r2SCAN gives In₂Al₂P₃Sb (R3m, rhombohedral) ((11-20) plane strained biaxially by -2%) a lattice parameter along the a axis of 4.069 angstrom, a lattice constant c of 40.13 angstrom, a volumetric mass density of 4.242 g/cm^3, a ⟨d_NN⟩ of 2.449 angstrom, a shortest bond length from P to its first coordination sphere of 2.332 angstrom and a longest P bond length in the first coordination shell of 2.540 angstrom.

Measurements on Cd4P2I3 (Pbca) find a = 12.654, b = 12.89, c = 12.725 Å (diffraction, on the paper's own axes). optB88-vdW predicts that Cd₄P₂I₃ (Pbca, orthorhombic) has a lattice parameter along the a axis of 12.736 angstrom, a cell parameter along the b axis of 13.049 angstrom and a lattice constant c of 12.826 angstrom.

In experiments on MnAl (P4/mmm), a = 2.77, c = 3.54 Å (τ, tetragonally distorted CsCl type). In experiments on MnAl (τ (L1_0), P4/mmm), the density is 5.2 g/cm³. r2SCAN gives tau-manganese aluminum (P4/mmm, tetragonal) a lattice parameter along the a axis of 2.715 angstrom, a lattice constant c of 3.653 angstrom, a volumetric mass density of 5.054 g/cm^3, a ⟨d_NN⟩ of 2.649 angstrom, a shortest bond length from Mn to its first coordination sphere of 2.649 angstrom and a longest Mn bond length in the first coordination shell of 2.715 angstrom.

r2SCAN predicts that Br substituting for F (next to 4 Rb) in Rb3PdF5 (P4/mbm) (1 in 20) has a lattice parameter along the a axis of 7.755 angstrom, a lattice constant c of 6.300 angstrom, a ⟨d⟩ from the doped site to its 4 NNs of 3.169 angstrom and a ΔV_atom/V_atom of 7.520 %.

Measurements on ZrGeTe4 (Cmc21) find a = 3.979, b = 15.93, c = 10.996 Å (150 K, diffraction, on the paper's own axes). OFR2 gives ZrGeTe₄ (Cmc2₁, orthorhombic) a lattice parameter along the a axis of 3.984 angstrom, a cell parameter along the b axis of 16.182 angstrom and a lattice constant c of 10.987 angstrom.

PBEsol gives Sr₂FeIr₄Ge₃ (P-4m2, tetragonal) a lattice parameter along the a axis of 4.198 angstrom, a lattice constant c of 10.32 angstrom, a volumetric mass density of 11.12 g/cm^3, a ⟨d_NN⟩ of 2.629 angstrom, a shortest bond length from Fe to its first coordination sphere of 2.479 angstrom and a longest Fe bond length in the first coordination shell of 2.479 angstrom.

r2SCAN gives selenium incorporated on the chlorine sublattice (site 2 of 2) in Ag₄Cl₃Br (I-42m, tetragonal) (1/12 substitution) a lattice parameter along the a axis of 5.879 angstrom, a lattice constant c of 12.69 angstrom, a ⟨d⟩ from the doped site to its 4 NNs of 2.505 angstrom and a ΔV_atom/V_atom of -0.925 %.

As measured, BaO (Fm-3m) has a = 5.539 Å (NaCl type, 298 K). PBEsol gives rocksalt barium oxide (Fm-3m, cubic) a lattice parameter along the a axis of 5.492 angstrom.

r2SCAN gives Ga2NSb (Pmc21) (at 8 GPa) a lattice parameter along the a axis of 3.590 angstrom, a cell parameter along the b axis of 6.433 angstrom, a lattice constant c of 6.013 angstrom, a volumetric mass density of 6.582 g/cm^3, a ⟨d_NN⟩ of 2.113 angstrom and a shortest bond length from N to its first coordination sphere of 1.940 angstrom.

r2SCAN predicts that In₄NAs₃ (R3m, rhombohedral) has a lattice parameter along the a axis of 4.128 angstrom, a lattice constant c of 40.74 angstrom, a volumetric mass density of 5.783 g/cm^3, a ⟨d_NN⟩ of 2.462 angstrom, a shortest bond length from As to its first coordination sphere of 2.581 angstrom and a longest As bond length in the first coordination shell of 2.642 angstrom.

Measurements on Mn2Sb (P4/nmm) find a = 4.09, c = 6.57 Å (C38 type). RPBE predicts that tetragonal dimanganese antimonide has a lattice parameter along the a axis of 4.000 angstrom and a lattice constant c of 6.583 angstrom.

Experimentally, Ti2O3 (R-3c) has a = 5.16, c = 13.57 Å and a density of 4.6 g/cm³ (hexagonal, theoretical density). PBEsol gives corundum-type titanium(III) oxide (R-3c, rhombohedral) a lattice parameter along the a axis of 5.040 angstrom, a lattice constant c of 13.87 angstrom, a volumetric mass density of 4.692 g/cm^3, a ⟨d_NN⟩ of 1.999 angstrom and a mean Ti–neighbor distance (6 nearest neighbors) of 2.026 angstrom.

Experiment gives K2Hg3Sn2S8 (Aea2) a = 19.563, b = 9.853, c = 8.467 Å (293 K, diffraction, on the paper's own axes). revPBE predicts that K2Hg3Sn2S8 (Aea2) has a lattice parameter along the a axis of 20.540 angstrom, a cell parameter along the b axis of 10.242 angstrom and a lattice constant c of 9.328 angstrom.

r2SCAN gives Zr₄N₅ (I4/m, tetragonal) ((001) plane strained biaxially by +1.6%) a lattice parameter along the a axis of 7.380 angstrom, a lattice constant c of 4.402 angstrom, a volumetric mass density of 6.025 g/cm^3, a ⟨d_NN⟩ of 2.189 angstrom, a shortest bond length from N to its first coordination sphere of 2.184 angstrom and a longest N bond length in the first coordination shell of 2.497 angstrom.

In experiments on Br (Cmce), a = 6.67, b = 4.48, c = 8.72 Å (123 K, diffraction, on the paper's own axes). In experiments on Br2 (orthorhombic, Cmce) at ambient pressure, the density is 4.2 g/cm³ (0 K). HSE06+D3 gives bromine (Cmce, orthorhombic) (2 GPa) a lattice parameter along the a axis of 6.587 angstrom, a cell parameter along the b axis of 4.180 angstrom, a lattice constant c of 8.540 angstrom, a volumetric mass density of 4.514 g/cm^3, a ⟨d_NN⟩ of 2.308 angstrom and a shortest bond length from Br to its first coordination sphere of 2.308 angstrom.

r2SCAN predicts that sodium incorporated on the calcium sublattice in CaYSe₂ (P4/mmm, tetragonal) (1/8 substitution) has a lattice parameter along the a axis of 4.114 angstrom, a lattice constant c of 5.824 angstrom, a ⟨d⟩ from the doped site to its 6 NNs of 2.915 angstrom and a ΔV_atom/V_atom of -0.031 %.